First-principles data

Compound, Space group, System, Method, Remark, Result, experimental value
Mg17RhAl11, Cm, -, r2SCAN meta-GGA, -, distance to the convex hull 20 meV/atom; cohesion energy 2.64 eV atom⁻¹; electronic density of states at the Fermi level N(E_F) 0.33 per eV per atom; band-structure Sommerfeld coefficient γ_band 22.3 mJ/(mol K²); calculated density 2.41 g/cm^3, -
Pd5Al6, P-3m1, -, "r2SCAN, quasi-harmonic to first order, at constant pressure, with the electrons' part, if any", -, constant-pressure heat capacity C_p at room temperature computed with the r2SCAN functional 261 J/(mol K), -
CoIrPt14, Amm2, -, r2SCAN meta-GGA, -, distance to the convex hull 63 meV/atom; cohesion energy 5.69 eV atom⁻¹; electronic density of states at the Fermi level N(E_F) 1.39 per eV per atom; band-structure Sommerfeld coefficient γ_band 52.5 mJ/(mol K²); calculated density 20.5 g/cm^3; E_form (SOC) 0.022 eV atom⁻¹, -
HgAl2S4, I-4, -, r2SCAN meta-GGA, -, S_vib at 50 K 29.4 J/(mol K); S_vib at 100 K 70.7 J/(mol K); S_vib at 200 K 144.2 J/(mol K); S_vib at 298 K 200.2 J/(mol K); S_vib at 600 K 312.9 J/(mol K); S_vib at 1000 K 399.7 J/(mol K), -
YSb5O12, R-3m, -, r2SCAN meta-GGA, -, S_vib at 50 K 32 J/(mol K); S_vib at 100 K 103 J/(mol K); S_vib at 200 K 247 J/(mol K); S_vib at 298 K 369 J/(mol K); S_vib at 600 K 635 J/(mol K); S_vib at 1000 K 853 J/(mol K), -
Sr2CuAu3Ga4, P-4m2, -, r2SCAN meta-GGA, -, distance to the convex hull 17 meV/atom; cohesion energy 3.47 eV atom⁻¹; electronic density of states at the Fermi level N(E_F) 0.43 per eV per atom; band-structure Sommerfeld coefficient γ_band 10.1 mJ/(mol K²); calculated density 8.85 g/cm^3; E_form (SOC) -0.580 eV atom⁻¹, -
La2Sb, I4/mmm, -, r2SCAN+rVV10, -, distance to the convex hull 0.0 meV/atom; cohesion energy 4.84 eV atom⁻¹; electronic density of states at the Fermi level N(E_F) 0.90 per eV per atom; band-structure Sommerfeld coefficient γ_band 6.39 mJ/(mol K²); calculated density 6.81 g/cm^3; E_form (SOC) -1.093 eV atom⁻¹, "density = 6.87 g/cm³ (298 K, X-ray density), formation enthalpy = -293.8 kJ/mol (300 K, direct-reaction isoperibol calorimetry)"
amorphous Sn0.48Zn0.37Ge0.15O1.63, -, -, r2SCAN+rVV10, a learned potential made the glass, S_vib at room temperature 2.48 k_B per atom; zero-point vibrational energy 67.2 meV/atom, -
Ni3Zn, P4/mmm, -, PBEsol+DMFT, -, electronic heat capacity coefficient 29.840 mJ/(mol K²), -
(10-11)-oriented AlB2-type VB2 surface, -, 3.9 Å thick film, PBEsol+DMFT, -, electronic heat capacity coefficient 3.516 mJ/(mol K²), -
Ni4Cu3Ga2, P-3m1, -, r2SCAN meta-GGA, -, distance to the convex hull 40 meV/atom; cohesion energy 4.19 eV atom⁻¹; electronic density of states at the Fermi level N(E_F) 0.29 per eV per atom; band-structure Sommerfeld coefficient γ_band 6.12 mJ/(mol K²); calculated density 9.17 g/cm^3, -
TaNi4Al3, R-3m, -, "r2SCAN, harmonic", -, upper edge divided by lower edge of the lowest-frequency gap in the r2SCAN phonon spectrum (set to 1 without a gap) 1.29; r2SCAN ZPE 38.1 meV/atom; r2SCAN vibrational entropy at 298 K 234.4 J/(mol K), -
Be2GeSiN4, I-4, -, "r2SCAN, harmonic", -, upper edge divided by lower edge of the lowest-frequency gap in the r2SCAN phonon spectrum (set to 1 without a gap) 1.13; r2SCAN ZPE 109.6 meV/atom; r2SCAN vibrational entropy at 298 K 68.8 J/(mol K), -
AgHgVO4, C2/c, -, "r2SCAN, harmonic, at constant volume", -, r²SCAN-calculated harmonic lattice heat capacity C_v at 298 K 138.6 J/(mol K), -
KCuCrSe3, P21/m, -, r2SCAN meta-GGA, -, distance to the convex hull 3 meV/atom; cohesion energy 3.47 eV atom⁻¹; electronic density of states at the Fermi level N(E_F) 0.27 per eV per atom; band-structure Sommerfeld coefficient γ_band 3.84 mJ/(mol K²); calculated density 4.67 g/cm^3, -
CrMn2Ni, P4/mmm, -, PBEsol+DMFT, -, electronic heat capacity coefficient 42.84 mJ/(mol K²), -
Rh10As4P, R-3m, -, r2SCAN meta-GGA, -, distance to the convex hull 5 meV/atom; cohesion energy 5.20 eV atom⁻¹; electronic density of states at the Fermi level N(E_F) 0.34 per eV per atom; band-structure Sommerfeld coefficient γ_band 12.2 mJ/(mol K²); calculated density 9.98 g/cm^3, -
WFeSi, F-43m, -, r2SCAN meta-GGA, -, S_vib at 50 K 3.0 J/(mol K); S_vib at 100 K 14.4 J/(mol K); S_vib at 200 K 42.9 J/(mol K); S_vib at 298 K 66.6 J/(mol K); S_vib at 600 K 114.9 J/(mol K); S_vib at 1000 K 152.1 J/(mol K), -
BiGaCrO6, P42nm, -, r2SCAN meta-GGA, -, constant-volume heat capacity at 50 K 19.8 J/(mol K); constant-volume heat capacity at 100 K 63.0 J/(mol K); constant-volume heat capacity at 200 K 132.3 J/(mol K); constant-volume heat capacity at 298 K 170.1 J/(mol K); constant-volume heat capacity at 600 K 207.9 J/(mol K); constant-volume heat capacity at 1000 K 217.8 J/(mol K), -
half-Heusler MgPtSb, F-43m, -, r2SCAN meta-GGA, -, S_vib at 50 K 13.8 J/(mol K); S_vib at 100 K 40.5 J/(mol K); S_vib at 200 K 81.9 J/(mol K); S_vib at 298 K 109.5 J/(mol K); S_vib at 600 K 160.2 J/(mol K); S_vib at 1000 K 198.3 J/(mol K), -
YbCo6Ge6, P6/mmm, -, r2SCAN meta-GGA, -, distance to the convex hull 62 meV/atom; cohesion energy 4.31 eV atom⁻¹; electronic density of states at the Fermi level N(E_F) 0.50 per eV per atom; band-structure Sommerfeld coefficient γ_band 15.5 mJ/(mol K²); calculated density 9.18 g/cm^3; E_form (SOC) -0.188 eV atom⁻¹, -
CsNaTlCl6, Cm, -, r2SCAN+rVV10, -, distance to the convex hull 93 meV/atom; cohesion energy 2.75 eV atom⁻¹; electronic density of states at the Fermi level N(E_F) 0.06 per eV per atom; band-structure Sommerfeld coefficient γ_band 1.17 mJ/(mol K²); calculated density 3.62 g/cm^3; E_form (SOC) -1.392 eV atom⁻¹, -
Mg2C3, C2/m, -, "r2SCAN, harmonic", -, upper edge divided by lower edge of the lowest-frequency gap in the r2SCAN phonon spectrum (set to 1 without a gap) 1.09; r2SCAN ZPE 93.3 meV/atom; r2SCAN vibrational entropy at 298 K 74.5 J/(mol K), -
Ni6CuSb, P-6m2, -, r2SCAN meta-GGA, -, distance to the convex hull 64 meV/atom; cohesion energy 4.29 eV atom⁻¹; electronic density of states at the Fermi level N(E_F) 0.80 per eV per atom; band-structure Sommerfeld coefficient γ_band 15.04 mJ/(mol K²); calculated density 9.55 g/cm^3; E_form (SOC) 0.002 eV atom⁻¹, -
Y2CoCdC, P4/mmm, -, r2SCAN meta-GGA, -, distance to the convex hull 27 meV/atom; cohesion energy 4.69 eV atom⁻¹; electronic density of states at the Fermi level N(E_F) 0.47 per eV per atom; band-structure Sommerfeld coefficient γ_band 5.55 mJ/(mol K²); calculated density 6.32 g/cm^3, -
amorphous In78Ga13Hf9 oxide, -, -, r2SCAN+rVV10, a learned potential made the glass, S_vib at room temperature 2.63 k_B per atom; zero-point vibrational energy 61.8 meV/atom, -
TiAsTe, Immm, -, r2SCAN meta-GGA, -, constant-volume heat capacity at 50 K 18.3 J/(mol K); constant-volume heat capacity at 100 K 45.6 J/(mol K); constant-volume heat capacity at 200 K 65.1 J/(mol K); constant-volume heat capacity at 298 K 70.2 J/(mol K); constant-volume heat capacity at 600 K 73.5 J/(mol K); constant-volume heat capacity at 1000 K 74.4 J/(mol K), -
Sc3Ir4Sn, R-3m, -, r2SCAN meta-GGA, -, distance to the convex hull 48 meV/atom; cohesion energy 6.38 eV atom⁻¹; electronic density of states at the Fermi level N(E_F) 0.29 per eV per atom; band-structure Sommerfeld coefficient γ_band 5.36 mJ/(mol K²); calculated density 12.74 g/cm^3; E_form (SOC) -0.873 eV atom⁻¹, -
Y2Ga, Pmmn, -, r2SCAN meta-GGA, -, distance to the convex hull 73 meV/atom; cohesion energy 4.16 eV atom⁻¹; electronic density of states at the Fermi level N(E_F) 0.53 per eV per atom; band-structure Sommerfeld coefficient γ_band 3.72 mJ/(mol K²); calculated density 5.36 g/cm^3, -
YMn3Ge2, C2/m, -, r2SCAN meta-GGA, -, distance to the convex hull 25 meV/atom; cohesion energy 4.06 eV atom⁻¹; electronic density of states at the Fermi level N(E_F) 0.68 per eV per atom; band-structure Sommerfeld coefficient γ_band 9.60 mJ/(mol K²); calculated density 6.33 g/cm^3, -
Pd4AuB, C2/c, -, r2SCAN meta-GGA, -, distance to the convex hull 0.0 meV/atom; cohesion energy 4.57 eV atom⁻¹; electronic density of states at the Fermi level N(E_F) 0.30 per eV per atom; band-structure Sommerfeld coefficient γ_band 4.26 mJ/(mol K²); calculated density 12.28 g/cm^3; E_form (SOC) -0.231 eV atom⁻¹, -
La3BiN, P63/mmc, -, r2SCAN+rVV10, -, distance to the convex hull 19 meV/atom; cohesion energy 5.20 eV atom⁻¹; electronic density of states at the Fermi level N(E_F) 0.64 per eV per atom; band-structure Sommerfeld coefficient γ_band 7.60 mJ/(mol K²); calculated density 8.02 g/cm^3; E_form (SOC) -1.182 eV atom⁻¹, -